red bronze KMo3O9 (C2/m) by B3LYP -> calculated smallest direct band-gap energy Eg,dir 1.47 eV
K2NpSbTe4 (P2/m, #10) by r2SCAN+rVV10 -> crystal binding energy relative to isolated atoms 3.46 eV per atom, density ρ 5.46 g/cm3, DFT+SOC formation energy -0.980 eV per atom
SrAl4O7 (C2/c, #15) by HSE06 hybrid DFT -> magnetic moment per atom 0.00 Bohr magnetons per atom
Al2AsP (P-4m2), P on Al's site by r2SCAN with HSE06 band edges -> (+2/+1) charge transition level above the VBM 0.95 eV, (+2/+1) charge transition level below the CBM 0.97 eV, (+1/0) charge transition level above the VBM 1.36 eV, (+1/0) charge transition level below the CBM 0.55 eV
Ca3SnN (Pm-3m) by r2SCAN meta-GGA -> elastic stiffness C11 96.5 GPa, elastic stiffness C12 38.7 GPa, elastic stiffness C44 47.5 GPa
Zr6TaRh5 (Immm, #71) by r2SCAN meta-GGA -> reflectance at 450 nm 53 %, reflectance at 550 nm 58 %, reflectance at 633 nm 62 %, reflectance at 650 nm 63 %
V2O5(001) with a Sb(01-15) overlayer by r2SCAN+rVV10 (remark: this method failed a lab check: work of separation) -> work of separation W_sep 0.47 J/m^2
Ba3Au4Ga4 (Immm, #71) by r2SCAN meta-GGA -> lightness in the CIE L*a*b* color space 81, CIE a* 0.00, CIE 1976 b* coordinate 3, CIELAB chroma 3
K4SnO4 (P-1, #2) by r2SCAN meta-GGA -> Sn-site Vzz -3.63 ×10²¹ V/m², ηQ(Sn) 0.54
InAl3N4 (Cm, #8) by r2SCAN meta-GGA -> static dielectric constant κ 9.1
Ba2VN3 (Cmce, #64), oxygen-for-nitrogen substitution, site (0, 0.1, 0.37), multiplicity 8, Wyckoff letter f by r2SCAN with HSE06 band edges (remark: further charges may be stable) -> (+1/0) charge transition level above the VBM 2.33 eV
Ni5(SeO3)4Br2 (P-1) by r2SCAN+U -> frequency of the highest phonon mode 841 cm^-1, centroid of the phonon DOS 338 cm^-1, Debye temp. (from avg. phonon frequency) 648 K, largest phonon band gap 126 cm^-1, vibrational zero-point energy 62.8 meV/atom, gravimetric heat capacity at constant volume (298 K) 0.465 J g⁻¹ K⁻¹
VRu4Si3 (P4/mmm) by r2SCAN meta-GGA -> plasma energy ħω_p 1.68 eV, vF,rms 3.03 ×10⁵ m/s, product of resistivity and mean free path 65.1 ×10⁻¹⁶ Ω m², lowest Drude plasma frequency 0.57 eV, largest principal plasma frequency 2.02 eV, ρ0λ along the best axis 46.6 ×10⁻¹⁶ Ω m²
BaMnGe2Cl8 (P-1, #2) by HSE06 hybrid DFT -> calculated smallest direct band-gap energy Eg,dir 3.94 eV
Fe4CoGe2 (R-3m, #166) by r2SCAN meta-GGA -> absorptive part ε2 of the complex permittivity for 633 nm light 22
KTlCu4Nb2S8 (Pm), -2% biaxial strain in the (100) plane by DFT (PBEsol) -> ε∞ (isotropic average) 6.900, zero-frequency electronic refractive index (directional average) 2.627
ZrRhGe (P-62m, #189) by r2SCAN meta-GGA -> Ge 4p PDOS per atom integrated over occupied states 3.0, barycentre of the filled part of the Ge 4p band referenced to the Fermi energy -3.63 eV
Ca2SnPbAsP (Pm), 2 + 2 superlattice by r2SCAN meta-GGA -> mean Sn NN distance 2.516 Å, mean Pb NN distance 2.602 Å
beta-La2WO6 (P2_12_12_1, #19), n-type carriers by r2SCAN+SOC (remark: The electrons are so heavy that they may hop rather than move in bands, which the calculation assumes) -> Seebeck coefficient α for a doping density of 1e+18/cm³ at 600 K -754 μV/K, Seebeck coefficient α for a doping density of 1e+19/cm³ at 600 K -555 μV/K, Seebeck coefficient α for a doping density of 1e+20/cm³ at 600 K -357 μV/K, Seebeck coefficient α for a doping density of 1e+21/cm³ at 600 K -155 μV/K
Ca2Ni3AlSi4 (P-4m2, #115), thallium-for-aluminum substitution, 1-in-4 replacement by r2SCAN+SOC -> average DOS within approximately ±0.4 eV of the Fermi level 0.382 states/eV per atom
SnP2O6F2 (P-3, #147) by r2SCAN+rVV10 -> bulk modulus B0 30 GPa
SiGe(110)–Re interface by r2SCAN with HSE06 band edges -> electron barrier height 0.596 eV, hole barrier height 0.438 eV
La8P3NTe4 (R-3m) by r2SCAN+rVV10 -> DOS at EF 0.40 per eV per atom
Ba3GeO (Imma, #74) by HSEsol+SOC -> calculated energy band gap 0.20 eV; vs observed: Ba3GeO (orthorhombic inverse perovskite, Pnma): band gap 0.58 eV (ceramic, 300 K, diffuse reflectance)